Calculated properties

Ca0.5Pb0.5Hf0.5Ti0.5O3/SrSnO3 on KTaO3(001) was studied in a dielectric-dependent hybrid with spin–orbit coupling, where its ΔE_v (Ca0.5Pb0.5Hf0.5Ti0.5O3 relative to SrSnO3) equals 1.933 eV, its calculated E_g(Ca0.5Pb0.5Hf0.5Ti0.5O3) equals 3.194 eV and its calculated E_g(SrSnO3) equals 4.530 eV. Within r2SCAN+D3(BJ), HfTeSe2S2 [P-1] is found to have a reciprocal of the direction-averaged inverse hole effective mass of 0.225 m₀, a maximum zone-centre phonon frequency ω_max of the modelled cell of 301.0 1/cm and an energy relative to the composition-weighted average of HfTeSe4 and HfTeS4 in their C2/m forms of 3.750 meV/atom. Within r2SCAN+rVV10 and r2SCAN, MgCd2ZnTe4 [I-4] is found to have an effective e_33 along the optimum direction of 0.10 C/m², a highest longitudinal piezoelectric charge constant d of 2.2 pC/N, a maximum shear piezoelectric charge constant of 4.1 pC/N, an absolute value of the hydrostatic piezoelectric charge coefficient of 0.0 pC/N, a max. longitudinal piezo voltage constant g of 26.2 mV m/N and a largest electromechanical coupling k_t² of 0.1 %. Within r2SCAN+rVV10, Pb(111) deposited on N-ended Ta2N(11−21) is found to have a work of separation (WoS) of 0.940 J/m², a W_adh (upper limit 2 × metal surface energy) of 0.931 J/m², an angle of contact of 0 deg and an interlayer distance at the interface of 2.08 Å. V8Ni [I4/mmm] was studied in r2SCAN, Reuss's bound at 300 K, where its r2SCAN Reuss-averaged bulk modulus at 300 K equals 193.8 GPa. The (114) facet of Mg-Pd-In compound MgPd6In [I4mm] was studied in r2SCAN (remark: on the first side of (114), with the saddle 0.67 eV below the gas), where its kinetic barrier to dissociative adsorption of H2S gas with the r2SCAN meta-GGA equals 0.00 eV. Within r2SCAN, nickel titanium silicide (Ni2TiSi) [P6_3/mmc] is found to have a modulus of rigidity (G) of 105 GPa, an E-modulus of 267 GPa, a Poisson's ratio ν of 0.28, a mass density of 6.50 g/cc, a bulk modulus under hydrostatic loading of 200 GPa and a universal anisotropy factor A_U of 0.14. Within r2SCAN, hafnium niobium nitride (HfNb2N) [P4/nmm] is found to have a V/N of 15.1 Å³ per atom. sodium gold sulfide (NaAuS2) [P4/mbm] was studied in PBEsol+D3(BJ), where its V/N equals 19.6 Å³ per atom. Within PBEsol, NbMo [Amm2] is found to have a frequency of the lowest Γ-point optical mode (negative values denote imaginary frequencies) of 171.9 1/cm, an electron-phonon interaction constant lambda of 0.308 and a conduction-electron mean free path at 300 K of 13.27 nm. Cs3SrMn2Br9 [P-3m1] was studied in r2SCAN+U+rVV10, where its spacing between the uppermost valence band and the next one of like spin equals 0.00 eV. 40.8Al2O3·59.2SiO2 glass was studied in r2SCAN+rVV10 (remark: a learned potential made the glass; this method failed its lab check; its conductivities tend to be low), where its κ_AF at 100 K equals 0.473 W/mK, its κ_AF at 150 K equals 0.708 W/mK, its κ_AF at 200 K equals 0.882 W/mK, its κ_AF at 250 K equals 1.01 W/mK, its κ_AF at 400 K equals 1.23 W/mK and its κ_AF at 500 K equals 1.31 W/mK. Within r2SCAN, Y4Ge3Si [Pmm2] is found to have a resistivity–mean free path product along the worst axis of 76.4 ×10⁻¹⁶ Ω m². C20H8S2 [P2_1/c] (at 3 GPa) was studied in r2SCAN+D3(BJ), where its unit-cell parameter b equals 3.682 Å, its lattice constant c equals 17.57 Å, its mass density equals 1.887 g/cc, its average nearest-neighbour interatomic distance equals 1.247 Å, its d_min(H–first shell) equals 1.077 Å and its first-shell H bond distance (max.) equals 1.083 Å. In experiments on C20H8S2 (P21/c), a = 9.659, b = 4.373 Å (single crystal, 173 K, single-crystal X-ray diffraction, on the paper's own axes). WK2O2F4 [C2/m] was studied in HSE06, where its calculated band gap E_g equals 4.19 eV. RbKGeSeS2 [C2/m] was studied in r2SCAN+rVV10 shifted to the HSE06 gap, where its long-wavelength index of refraction equals 2.00, its high-frequency dielectric constant ε_∞ equals 4.01, its refractive index at a wavelength of 589 nm equals 2.08, its long-wavelength birefringence equals 0.160, its birefringence value (Δn) at λ = 589 nm equals 0.191 and its Abbe no. equals 18.